Calculated properties

According to DFT (PBEsol), AuCuZnAl (P4mm) has a volume per atom of 14.1 Å3/atom. According to r²SCAN+rVV10, CsErO₂ (No. 61) has a volume per atom of 22.3 Å3/atom. At the DFT (r2SCAN) level, EuAlTeO6 (P312) shows a volume per atom of 12.3 Å3/atom. At the DFT (r2SCAN) level, Ni₂AuZn₃ (No. 123) shows a volume per atom of 13.0 Å3/atom. At the PET-MAD-S 1.6 (machine-learned potential) level, Y3Lu3Al2N (Fmm2) shows a volume per atom of 23.4 Å3/atom. According to DFT (r2SCAN), La₂Ni₄PdGe₃ (No. 115) has a volume per atom of 17.1 Å3/atom. At the DFT (PBEsol) level, Ag₂SnAsP (No. 13) (2 + 2 superlattice) shows a volume per atom of 20.0 Å3/atom. At the DFT (r2SCAN) level, Rb3Ta2AsS11 (Cc) shows a volume per atom of 27.3 Å3/atom. In experiments on it, the volume is 25.67 Å³/atom (100 K, diffraction).